DFT results

With PBE, we obtain for Ba2InTaO6 (space group Fm-3m) an average volume per atom of 14.7 Å3/atom.
With LDA, we obtain for the lithium barium arsenide LiBaAs (space group P6₃/mmc) (remark: without LO-TO splitting) a highest optical phonon frequency at Γ of 351 cm-1.
Calculations on the lithium copper antimonide LiCuSb (space group F-43m) with r2SCAN yield a formation energy of -0.35 eV per atom.
With PET-OMAD-S (machine-learned potential), we obtain for CdHg3S4 (space group P-43m) a transverse sound velocity v_t of the polycrystalline aggregate of 1.472 km/s and a θ_D^el of 168.9 K.
Calculations on the silver mercury oxide Ag₂HgO₂ (space group C2/c) with r2SCAN+rVV10 yield a mass density of 8.84 g/cm³, an energy relative to competing phases of 62 meV/atom and an energy of cohesion of 2.78 eV per atom.
In experiments on EuO (Fm-3m), the volume is 17.01 Å³/atom (diffraction). With r2SCAN, we obtain for the europium oxide EuO (space group Fm-3m) an average volume per atom of 16.1 Å3/atom.
With r2SCAN, we obtain for the zirconium nickel arsenide Zr₂NiAs (space group P2₁/m) an average volume per atom of 17.6 Å3/atom.
Calculations on NaLiB₂F₈ (space group Amm2) with PBE+D3(BJ) (remark: doubtful) yield a harmonic mean of the directional hole effective masses of 6.143 m_e.
Calculations on the lanthanum aluminum nitride LaAlN₂ (space group P4/nmm) with r2SCAN+rVV10 yield a net magnetic moment μ of 0.00 Bohr magnetons per atom.
Calculations on a two-dimensional crystal of gallium telluride GaTe (space group R3m) (3-layer-thick film) with LDA yield a cleavage energy of 0.17 J/m2.
Calculations on the scandium gallium oxide ScGaO₃ (space group C2/m) (temperature: 300) with Boltzmann equation in PBEsol yield an average lattice thermal conductivity at 300 K from the Boltzmann transport equation (PBEsol) of 18.97 W m-1 K-1.
Experiment gives WB2 (P63/mmc) a band gap of 0 eV (metallic, no gap). Calculations on the tungsten boride WB₂ (space group R-3m) with PBE yield a calculated electronic band gap of 0.00 eV.
With r2SCAN+rVV10, we obtain for GeW6Mo12Se36 (space group P-3m1) (remark: the magnetic order is undecided) a net magnetic moment μ of 0.04 Bohr magnetons per atom.
With r2SCAN, we obtain for KSeCN (space group P2₁/c) an electronic dielectric constant of 2.80.
Calculations on a two-dimensional crystal of CdPSe₃ (space group R-3) (2-layer-thick film) with LDA yield a cleavage energy of 0.18 J/m2.
Calculations on CuBe2O2F (space group P63/mmc) with r2SCAN yield a net magnetic moment μ of 0.00 Bohr magnetons per atom.